Simulation summary

As measured, GaCl3 (C2/m) has a volume of 29.31 Å³/atom (diffraction). Calculations on gallium chloride (R3̄c) with LDA yield a volume of 19.9 Å³/atom.
Calculations on Ca₃GeAs (Pm3̄m) with PW91 yield a volume of 33.0 Å³/atom.
With r²SCAN, we obtain for RbSbO₂ (C2/c) a volume of 21.1 Å³/atom.
With PBE+D3(BJ), we obtain for BAlP2 (R3m) a volume of 15.7 Å³/atom.
Calculations on BiSnTe (P3m1) with r²SCAN+rVV10 yield a volume of 33.4 Å³/atom.
Calculations on CsCl-type titanium monoaluminide with GGA-PBE yield a volume of 16.2 Å³/atom.
Calculations on CaLaW₄Si₄C₂ (Cmmm) (spin-restricted) with r²SCAN yield a volume of 16.1 Å³/atom.
In experiments on YZn (Pm-3m), the volume is 22.90 Å³/atom (diffraction). Calculations on B2 YZn (Pm3̄m) with r²SCAN yield a volume of 22.7 Å³/atom.
With r²SCAN, we obtain for Ba₂SrSi (I4̄) a volume of 41.3 Å³/atom.
Measurements on Cu2Sb (P4/nmm) find a volume of 16.28 Å³/atom (diffraction). With r²SCAN, we obtain for dicopper antimonide (P4/nmm) a volume of 16.1 Å³/atom.
Measurements on K3B6O10Br (R3m) find a volume of 13.08 Å³/atom (293 K, diffraction). With GGA-PBE, we obtain for K₃B₆O₁₀Br (R3m) a volume of 13.6 Å³/atom.
With rev-vdW-DF2, we obtain for K₂Ta₃I₆Cl₃ (C2/m) a volume of 33.2 Å³/atom.
Calculations on Ti₃₆Al₂₀N₂₁ (P3̄m1) with r²SCAN yield a volume of 12.7 Å³/atom.
With rev-vdW-DF2, we obtain for HfTiF8 (Amm2) a volume of 12.8 Å³/atom.
Calculations on NiRhAl₂ (P4/mmm) with MACE-MPA-0 (machine-learned potential) yield a volume of 12.9 Å³/atom.
Calculations on CaMnO₄ (I4₁/a) with r²SCAN yield a volume of 12.2 Å³/atom.
Calculations on Pt₂TlS₃ (P3̄m1) (+1.5% (0001) biaxial strain) with AM05 yield a volume of 21.9 Å³/atom.
Measurements on NaSbO3 (Fd-3m) find a volume of 13.27 Å³/atom (diffraction). With r²SCAN, we obtain for NaSbO3 (Fd-3m) a volume of 13.5 Å³/atom.
Experiment gives RbCl (Fm-3m) a volume of 35.63 Å³/atom (diffraction). Calculations on rock-salt rubidium chloride with PET-OMAD-S (machine-learned potential) yield a volume of 35.0 Å³/atom.
Calculations on Co₂ZrSi₂ (I4/mmm) (P = 5 GPa) with GGA-PBEsol yield a volume of 12.8 Å³/atom.
Calculations on MnFe₂Co (Pmmm) with LDA yield a volume of 10.6 Å³/atom.
As measured, Si2N2O (Cmc21) at ambient pressure has a volume of 11.82 Å³/atom (diffraction). With LDA, we obtain for disilicon dinitride oxide (Cmc2₁) (P = 12 GPa) a volume of 10.4 Å³/atom.
Calculations on spinel cobalt rhodium oxide with GGA-PBE yield a volume of 11.2 Å³/atom.
With r²SCAN+U, we obtain for Fe₄Cr₂O₉ (Cc) a volume of 10.0 Å³/atom.